Measured properties

Hf3SnC2 (P63/mmc, Z = 2) | experimental | cell volume V 187.2 Å³
C18H12N6O4Zn (C2, Z = 2, 293 K, diffraction) | experimental | cell volume V 883.9 Å³